Formula, Space group, System, observed, Theory, Volume per atom [Å^3/atom]
W3MoGe2Si6, Pm, +2% uniaxial strain along [010], -, r2SCAN, 14
Sr2PbSi3O9, P-1, -, -, r2SCAN, 14
L10 AuCu, -, -, volume 14.39 Å³/atom (diffraction), r2SCAN, 15
SrBa3Au4 intermetallic, P3m1, -, -, MS-PBEl, 41
hafnium vanadium carbide (Hf3VC4), Pm-3m, -, -, LAK, 12
SC16 GaAs, -, -, GaAs (F-43m): volume 22.59 Å³/atom (diffraction), GFN1-xTB (tight binding), 22
Ti11Co4Pt9, P2/m, -, -, r2SCAN, 15
Cd3HgSe3Te, P3m1, -, -, Stillinger-Weber (force field), 29
Li4Pa3HfSe8, R-3m, -, -, r2SCAN, 23
CaAu3B, P4mm, -, -, r2SCAN+rVV10, 18
zinc nitride (ZnN6), P2_1/c, -, -, r2SCAN+D3(BJ), 13
NbRh2Zn intermetallic, Fm-3m, -, -, r2SCAN, 15
Ir2Cu3Al3, P3m1, +1% biaxial strain in the (0001) plane, -, PBEsol, 14
TiRuAl intermetallic, Amm2, +3% uniaxial strain parallel to [001], -, rev-vdW-DF2, 16
Nb2W4Mo3 intermetallic, P-3m1, -, -, SevenNet-0 (machine-learned potential), 17
MgCdAg2 intermetallic, Fm-3m, -, volume 18.29 Å³/atom (diffraction), WC, 18